Experimental results

composition	volume of the unit cell (lab-measured)
Ti3SiC2 (312 MAX phase, hexagonal, P63/mmc, 12 atoms per cell, 300 K, powder XRD)	144 Å³, or 12.00 Å³ per atom
AuV3 (A15, Pm-3n, Z = 2)	116.2 Å³, or 14.53 Å³ per atom
Sr5(PO4)3Cl (apatite, P63/m, 42 atoms per cell)	606.6 Å³, or 14.44 Å³ per atom
YH2C2O6 (C2221, Z = 8, 293 K, diffraction)	1109 Å³, or 12.61 Å³ per atom